formula, source, unit cell volume
"Hf5Ge3 (P63/mcm, 16 atoms per cell)", measured, "302.8 Å³, or 18.93 Å³ per atom"
"LaB6 (Pm-3m, Z = 1)", measured, "71.73 Å³, or 10.25 Å³ per atom"
"TlBa2Ca2Cu3O9 (1223, P4/mmm, 17 atoms per cell, tetragonal cell)", measured, "234.6 Å³, or 13.80 Å³ per atom"
"C9H13 (P-1, Z = 2, 100 K, diffraction)", measured, "362.5 Å³, or 8.24 Å³ per atom"
"TiRh (P4/mmm, 2 atoms per cell, diffraction)", measured, "29.2 Å³, or 14.60 Å³ per atom"
"AlFeO3 (alloy, R-3c, hexagonal axes, 30 atoms per cell, 4 K, TOF neutron powder diffraction)", measured, "279.6 Å³, or 9.32 Å³ per atom"
"Ni3S2 (R32, hexagonal axes, Z = 3, X-ray powder diffraction with internal standard)", measured, "203.8 Å³, or 13.59 Å³ per atom"
"BeO (P42/mnm, Z = 4, diffraction)", measured, "55.73 Å³, or 6.97 Å³ per atom"